First-principles data

- cubic Li (space group Fm-3m, cubic): PBEsol bulk modulus 14 GPa; vs experimental value: Li (phase not stated): bulk modulus = 12 GPa (195 K, cubic, from single-crystal elastic constants)
- trigonal AlBPSb (space group P3m1, trigonal): r2SCAN bulk modulus 93 GPa
- rhombohedral GaAlO3 (space group R3m, rhombohedral), under biaxial strain of +1% in the (0001) plane: PBE+D3(BJ) bulk modulus 93 GPa
- Cd2TeSe (space group P-4m2): PBEsol bulk modulus 47 GPa
- 2H-CuAlO2 (space group P63/mmc): PET-OMAD-S (machine-learned potential) bulk modulus 180 GPa; vs experimental value: CuAlO2 (R-3m): bulk modulus = 200 GPa (high-pressure X-ray diffraction)
- TiTc (space group Pm-3m): LDA bulk modulus 235 GPa
- hexagonal BaAgSi (space group P6_3/mmc, hexagonal): r2SCAN bulk modulus 50 GPa
- rhombohedral InBPSb (space group R3m, rhombohedral), under biaxial strain of -1.5% in the (0001) plane: PBEsol bulk modulus 85 GPa
- cubic VFe2Al (space group Fm-3m, cubic): PBEsol bulk modulus 240 GPa
- tetragonal LaNi2Si2 (space group I4/mmm, tetragonal): PET-OMAD-S (machine-learned potential) bulk modulus 118 GPa
- B2 YTl: PBEsol bulk modulus 64 GPa
- tetragonal LiRhIrSb (space group P4/nmm, tetragonal), NM calculation: r2SCAN bulk modulus 182 GPa
- BaPt2Zn3 (space group P6/mmm): r2SCAN bulk modulus 95 GPa
- monoclinic VReO6 (space group P2_1, monoclinic): r2SCAN+rVV10 bulk modulus 50 GPa
- tetragonal CaFe2P2 (space group I4/mmm, tetragonal), NM calculation: r2SCAN bulk modulus 99 GPa
- chalcopyrite AgInS2: PBEsol bulk modulus 63 GPa; vs experimental value: bulk modulus = 54.1 GPa (chalcopyrite)
- NiPdGe2 (space group P21/m): r2SCAN bulk modulus 143 GPa
- HfTa2Os2B2 (space group Cmmm): r2SCAN bulk modulus 287 GPa
- orthorhombic VMn (space group Cmmm, orthorhombic): r2SCAN bulk modulus 99 GPa
- rock-salt AgBr (space group Fm-3m, cubic), P = 4 GPa: PBEsol bulk modulus 73 GPa; vs experimental value: AgBr (Fm-3m) at ambient pressure: bulk modulus = 40.5 GPa (300 K)
- alpha-NbPd3: PBEsol bulk modulus 229 GPa
- cubic TaMo (space group Pm-3m, cubic), in the WMo lattice: PBE bulk modulus 284 GPa
- hexagonal HfAl2 (space group P6/mmm, hexagonal): PBEsol bulk modulus 117 GPa
- Cd2GeSiO6 (space group P21/c): MACE-MPA-0 (machine-learned potential) bulk modulus 199 GPa